- Zn8Se7S (F-43m, No. 216): r²SCAN constant-volume temperature coefficient of the bandgap at 300 K -0.32 meV/K, band gap ZPR at fixed lattice parameters -68 meV, fixed-lattice el-ph ΔE_g(300 K) including ZPR -138 meV
- rock-salt ZrN (Fm-3m), -0.8% biaxial strain in the (111) plane: HSE06 average volume per atom 11.8 A^3/atom [experimental value: unstrained ZrN (Fm-3m): volume 11.99 Å³/atom (diffraction)]
- Ag7Zn5Sn (Imm2): r²SCAN interband contribution to ε_2 at 0.5 eV 128, interband contribution to ε_2 at 0.75 eV 88, interband contribution to ε_2 at 1 eV 63, interband contribution to ε_2 at 1.25 eV 39, interband contribution to ε_2 at 1.5 eV 37, interband contribution to ε_2 at 2 eV 26
- FeCo3Ni3 (Cm): EAM (force field) wavenumber of the lowest-lying optical phonon at the Brillouin zone centre (negative if imaginary) 104.5 1/cm
- Ba2Zn2SnAs4 (C2/m, No. 12): r²SCAN+rVV10 real permittivity ε′ at 633 nm 6.6, imaginary permittivity ε″ at 633 nm 14
- C14H18Cl2N2O2 (P-1, No. 2): r²SCAN+rVV10 shifted to the HSE06 gap refractive index for 589 nm light polarised at an angle of 51° to the b-axis 1.63, 589 nm refractive index along an indicatrix axis inclined at 30° to a 1.79, refractive index for 589 nm light polarised at an angle of 39° to the b-axis 1.92
- Pt2CoGa (I4/mmm, No. 139): r²SCAN stiffness coefficient c11 292 GPa, stiffness coefficient c12 188 GPa, stiffness coefficient c13 163 GPa, stiffness coefficient c33 304 GPa, stiffness coefficient c44 81.7 GPa, stiffness coefficient c66 138 GPa
- zinc-blende ZnTe, interstitial Cl (Cl_i) diffusion, 1- charge state: HSE06 (remark: this method missed its lab check) migration energy for three-dimensional diffusion 1.03 eV
- CoTi(SO4)3 (Cc, No. 9): r²SCAN+U ΔH_f -1.82 eV/atom
- BaMgInSn2 (I-4m2, No. 119): LDA (remark: without LO-TO splitting) highest phonon wavenumber at q = 0 (without LO–TO splitting) 210 1/cm
- YPtCu4 (F-43m, No. 216): r²SCAN interband contribution to ε_2 at 0.5 eV 85, interband contribution to ε_2 at 0.75 eV 73, interband contribution to ε_2 at 1 eV 38, interband contribution to ε_2 at 1.25 eV 13, interband contribution to ε_2 at 1.5 eV 9.0, interband contribution to ε_2 at 2 eV 14
- Ni5Pt6Ga (Cmmm, No. 65): r²SCAN electric field gradient V_zz at Ga -2.41 ×10²¹ V/m², Ga quadrupolar asymmetry parameter η_Q 0.33, magnitude of the Ga quadrupole coupling constant 9.95 MHz, highest pure quadrupole resonance frequency of gallium 5.07 MHz
- LaInSb2Te6 (Imm2): r²SCAN wavenumber of the lowest-lying optical phonon at the Brillouin zone centre (negative if imaginary) -64.77 1/cm
- Au3Zn4 (Immm, No. 71): r²SCAN small-sphere absorption in water over the 400–700 nm range 15 μm²/μm³, small-sphere absorption in water over the 700–1350 nm range 1.6 μm²/μm³
- CoPbO6At(11-20) slab (P312, No. 149), 7.8 Å thick: r²SCAN CBM depth below vacuum 5.93 eV
- Sc2(CN2)3 (R-3c), at 600 K: r²SCAN phonon frequency at 50% of cumulative κ_lat (grain size 100 nm) 93 1/cm, phonon frequency at 90% of cumulative κ_lat (grain size 100 nm) 294 1/cm
- Co8Ir (I4/mmm, No. 139): r²SCAN PDOS(E_F) of cobalt 3d orbitals per eV per atom of Co 0.63, PDOS(E_F) of iridium 5d orbitals per eV per atom of Ir 0.55
- Pt3Se4Te2 (Cm, No. 8), two-dimensional structure, 1 monolayer: rVV10 (remark: doubtful) CBM depth below vacuum 4.18 eV
- Ti4C3 (C2/m, No. 12): r²SCAN ΔH_f -0.89 eV/atom
- SnPb3F4Br4 (Cm, No. 8), +1.6% uniaxial deformation along [010], cell otherwise fixed: r²SCAN+rVV10 (remark: without LO-TO splitting) highest phonon wavenumber at q = 0 (without LO–TO splitting) 357 1/cm
- NaCa4(BO3)3 (Ama2): r²SCAN a-axis hole effective mass 3.5 m0, hole effective mass along c 24 m0, m_h* (∥ b) 46 m0
- mercury peroxide (C2/m, No. 12): r²SCAN+rVV10 average frequency weighted by the Hg partial VDOS 91 1/cm, average frequency weighted by the O partial VDOS 394 1/cm
- Al3Te2Se2 (C2/m): r²SCAN a-axis lattice constant 12.75 angstrom, lattice parameter b 3.855 angstrom, lattice parameter c 6.821 angstrom, crystallographic density D_x 4.950 g cm⁻³, avg. NN distance r_NN 2.610 angstrom, lattice angle β of the conventional cell 98.58 degrees
- Mo2Te3Se (P3m1, No. 156): r²SCAN and r²SCAN+rVV10 (remark: signs depend on the cell's orientation) linear electro-optic coefficient r33 2.72 pm/V, linear electro-optic coefficient r51 0.16 pm/V, linear electro-optic coefficient r13 0.12 pm/V, linear electro-optic coefficient r22 0.11 pm/V
- Zr3TiN4 (Pm-3m, No. 221): r²SCAN average volume per atom 11.5 A^3/atom
- NaAgSnSe3 (P2_1/m, No. 11): r²SCAN+rVV10 electric field gradient V_zz at Na 0.61 ×10²¹ V/m², Na quadrupolar asymmetry parameter η_Q 0.37, magnitude of the Na quadrupole coupling constant 1.55 MHz, highest pure quadrupole resonance frequency of sodium 0.790 MHz, electric field gradient V_zz at Ag -4.66 ×10²¹ V/m², Ag quadrupolar asymmetry parameter η_Q 0.03
- MgPbZnSe3 (P3m1, No. 156): PBEsol (remark: without LO-TO splitting) highest phonon wavenumber at q = 0 (without LO–TO splitting) 282 1/cm
- AgCuMgF6 (C2/c): r²SCAN+U average volume per atom 12.5 A^3/atom
- Co8O2(AsO6)(AsO4)2 (C2/m, No. 12): r²SCAN+U maximum spin moment within an atomic sphere 2.63 μB, ΔE (lowest non-altermagnetic order minus lowest altermagnetic order) -9.6 meV per magnetic atom
- TiHfGe (P4/nmm, No. 129): PBEsol wavenumber of the lowest-lying optical phonon at the Brillouin zone centre (negative if imaginary) 98.47 1/cm
- h-boron nitride (P6_3/mmc, No. 194), B-site Be paired with B-site Be: HSE06 pair binding energy ((Be_B–Be_B)⁺ from Be_B⁰ + Be_B⁰ + h⁺, positive if bound) 0.63 eV, pair binding energy ((Be_B–Be_B)⁰ from Be_B⁰ + Be_B⁰, positive if bound) 0.61 eV, pair binding energy ((Be_B–Be_B)⁻ from Be_B⁻ + Be_B⁰, positive if bound) 0.37 eV, pair binding energy ((Be_B–Be_B)²⁻ from Be_B⁻ + Be_B⁻, positive if bound) -1.21 eV
- HfTi4Zn (P4/mmm): r²SCAN (remark: metallic, and in good metals electrons carry most of the heat) ratio of bulk modulus to shear modulus 2.44, longitudinal sound velocity v_L 5.07 km/s, transverse acoustic velocity 2.61 km/s, mean sound velocity v_m 2.92 km/s, θ_D 335 K, theoretical minimum κ_L 0.85 W/(m·K)